We ran phonons at Γ and the response to a field (r²SCAN) on rhombohedral Pb2InTaO6 (No. 146) (temperature: 300, bands: hse06, carriers: holes, doping: 19) and found that its DC dielectric constant specified in the AMSET settings is 70.0 and its effective polar optical phonon energy is 48 meV. When orthorhombic BaAg2SiTe4 (No. 23) is calculated with r²SCAN+rVV10, the ρ is 5.88 g cm⁻³, the formation energy ΔE_cp relative to the most competing phases is 13 meV per atom and the cohesion energy is 3.54 eV per atom. When InP (ε_[001] = -2.25%, uniaxial) is calculated with PBE+D3, the mean atomic volume is 26.1 Å^3/atom. As measured, unstrained InP (F-43m) has a volume of 25.27 Å³/atom (diffraction). We ran r2SCAN meta-GGA on cubic HfRh2Zn (No. 225) and found that its magnetic moment per atom is 0.00 μB/atom. We ran r²SCAN+rVV10 on rhombohedral Pb5Bi2 (No. 166) and found that its calculated energy gap is 0.00 eV. When La2Hg3Zn (P6/mmm) is calculated with r2SCAN meta-GGA, the elastic shear modulus is 26 GPa and the Young's modulus is 67 GPa. We ran DFT (PBEsol) on neutral interstitial C in tetragonal LiCoAs (No. 129) (cell size N_atoms = 24) and found that its displacement d_max of the most displaced host atom is 0.930 angstrom. We ran DFT (PBE) on trigonal KNaZrF6 (No. 149) and found that its mean atomic volume is 16.8 Å^3/atom. When O replacing N (next to 4 Nb and 2 Ta) in orthorhombic Ta2NbN3 (No. 38) (1 out of 15) is calculated with DFT (PBE) (remark: doubtful: it includes the strain energy of another functional's geometry), the substitution energy E_sub is -0.62 eV. We ran DFT (PBE) on tetragonal RbCaAs (No. 129) and found that its ρ is 3.11 g cm⁻³, its formation energy ΔE_cp relative to the most competing phases is -84 meV per atom and its cohesion energy is 2.74 eV per atom. We ran r²SCAN+U on tetragonal Na3MoO4I (No. 129) and found that its magnetic moment per atom is 0.00 μB/atom. When Sr2ScReO6 (P21/c) is calculated with r2SCAN meta-GGA, the maximum local magnetic moment is 0.89 μB, the volume magnetization μ_0M is 0.00 T and the energy by which FM order is favored over the best competing order is -8.7 meV per magnetic atom.